Task: estimate the r²SCAN result for orthorhombic Au3PtB4 (C222, No. 21).
Answer: V/N 14.3 Å³ per atom

Q: What does PET-MAD-S 1.6+D3(BJ) (machine-learned potential) give for orthorhombic InS (Pnnm, No. 58) (under biaxial strain of -0.8% in the (001) plane)?
A: The V/N is 23.6 Å³ per atom.
In the lab, unstrained InS (Pnnm) shows a volume of 23.29 Å³/atom (diffraction).